antifluorite Mg2Ge (Fm-3m): calculated and measured properties

Hole mobility at 300 K
- calculated, AMSET without the carriers' screening of phonons (r2SCAN's bands fitted to HSE06's, with spin-orbit coupling): 148 cm²/(V s)
- expt.: 106 cm²/(V s) (300 K)

Bulk modulus
- calculated, PBE: 50.17 GPa
- calculated, r2SCAN+D3: 58.2 GPa
- calculated, PBEsol: 52.96 GPa
- calculated, HSE06: 54.5 GPa
- calculated, vdW-DF: 52.28 GPa
- calculated, r2SCAN+rVV10: 57 GPa
- calculated, r2SCAN: 56.19 GPa
- calculated, r2SCAN+D4: 57.1 GPa
- calculated, LDA: 56.43 GPa
- calculated, PET-OMAD-S (machine-learned potential): 48.55 GPa
- calculated, PBE0: 55.1 GPa
- calculated, r2SCAN0: 58.1 GPa
- calculated, optB86b-vdW: 52.3 GPa
- calculated, RPBE: 47 GPa
- expt.: 54.6 GPa (single crystal, from measured single-crystal elastic constants)

Grüneisen parameter at 300 K
- calculated, PBE: 1.397
- calculated, LDA: 1.376
- calculated, PBEsol: 1.373
- calculated, r2SCAN: 1.361
- calculated, PET-OMAD-S (machine-learned potential): 1.674
- expt.: 1.38 (high-temperature value, thermal expansion)
- expt.: 1.46 (polycrystal, 295 K, macroscopic value from thermal expansion and calorimetry)

Heat capacity at 300 K
- calculated, PBE: 71.04 J/(K mol Mg2Ge)
- calculated, PBEsol: 70.65 J/(K mol Mg2Ge)
- calculated, LDA: 70.38 J/(K mol Mg2Ge)
- calculated, PET-OMAD-S (machine-learned potential): 71.79 J/(K mol Mg2Ge)
- calculated, r2SCAN: 70.2 J/(K mol Mg2Ge)
- expt.: 16.62 cal/(mol K) (heat capacity, 298 K)

Direct gap
- calculated, PBE: 0.96 eV
- calculated, PBEsol: 1.04 eV
- calculated, PBE0, on the r2SCAN structure: 2.33 eV
- calculated, GW (G0W0 from r2SCAN): 1.92 eV
- calculated, G0W0 from HSE06, on the r2SCAN structure: 1.96 eV
- calculated, mBJ: 1.67 eV
- calculated, r2SCAN: 1.67 eV
- calculated, TASK, on the r2SCAN structure: 2.67 eV
- calculated, GW (G0W0 from PBEsol): 1.77 eV
- calculated, HSE06: 1.75 eV
- calculated, GW (G0W0 from PBE): 1.76 eV
- calculated, G0W0 from r2SCAN, plus r2SCAN's shift by spin-orbit coupling, on the r2SCAN structure: 1.86 eV
- calculated, PW91: 0.99 eV
- calculated, vdW-DF3-opt2: 1.05 eV
- expt.: 1.6 eV (smallest direct gap, fluorite, Γ15 to Γ1 transition, from optical spectra)
- expt.: 1.64 eV (smallest direct gap, antifluorite, E0 transition at k = 0, tentative assignment, electroreflectance)

Electron mass
- calculated, r2SCAN+rVV10: 0.24 m_e
- calculated, HSE06 with spin-orbit coupling where it matters, over all directions: 0.26 m_e
- calculated, LDA: 0.222 m_e
- calculated, PBE: 0.215 m_e
- calculated, GLLB-SC: 0.245 m_e
- calculated, r2SCAN: 0.242 m_e
- expt.: 0.18 m_e

Thermal expansion at 300 K
- calculated, LDA: 15.02 10⁻⁶/K
- calculated, PET-OMAD-S (machine-learned potential): 20.56 10⁻⁶/K
- calculated, PBEsol: 15.38 10⁻⁶/K
- calculated, PBE: 16.24 10⁻⁶/K
- calculated, r2SCAN: 14.3 10⁻⁶/K
- expt.: 14.6 10⁻⁶/K (300 K, X-ray)
- expt.: 15 10⁻⁶/K (300 K, quoted from Chung et al.)

Debye temperature
- calculated, HSE06: 461 K
- calculated, PBE0: 463 K
- calculated, LDA: 454 K
- calculated, r2SCANh: 475 K
- calculated, vdW-DF2: 417 K
- calculated, PBEsol: 439.3 K
- calculated, optB86b-vdW: 445 K
- calculated, vdW-DF: 449 K
- calculated, r2SCAN: 471.1 K
- calculated, OFR2: 466 K
- calculated, PBE: 435.3 K
- calculated, SCAN: 471 K
- calculated, WC: 440.5 K
- calculated, AM05: 440.1 K
- expt.: 492 K (from elastic constants measured by sound velocities at 80-300 K)
- expt.: 488 K (calorimetric, specific heat)
- expt.: 363 K (300 K)

C44
- calculated, r2SCAN+rVV10: 49.3 GPa
- calculated, WC: 42.88 GPa
- calculated, PBE0: 47.4 GPa
- calculated, LDA: 46.31 GPa
- calculated, rVV10: 41.2 GPa
- calculated, revPBE+D3: 49.6 GPa
- calculated, r2SCAN+D3: 51.1 GPa
- calculated, BEEF-vdW: 42.9 GPa
- calculated, PBE: 41.81 GPa
- calculated, optB86b-vdW: 44 GPa
- calculated, BLYP: 39.2 GPa
- calculated, PBE+D3: 45.01 GPa
- calculated, r2SCAN: 49.07 GPa
- calculated, PBEsol: 42.58 GPa
- expt.: 47 GPa (single crystal, 298 K, adiabatic)

Electronic dielectric constant
- calculated, PBE+D3: 15.8
- calculated, HSE06: 13.5
- calculated, BLYP: 17
- calculated, r2SCAN, on the r2SCAN+D4 structure: 12.9
- calculated, revPBE: 17
- calculated, PBE: 16.9
- calculated, r2SCAN shifted to the HSE06 gap: 13.1
- calculated, HSE06+D3: 12.8
- calculated, r2SCAN with independent particles and G0W0's gap, on the r2SCAN structure: 12.5
- calculated, revPBE+D3: 15
- calculated, r2SCAN with independent particles and r2SCAN's gap, on the r2SCAN structure: 13.4
- calculated, r2SCAN with independent particles and G0W0's gap: 12.55
- calculated, r2SCAN: 13
- calculated, r2SCAN with independent particles and HSE06's gap, on the r2SCAN structure: 13.1
- expt.: 13.9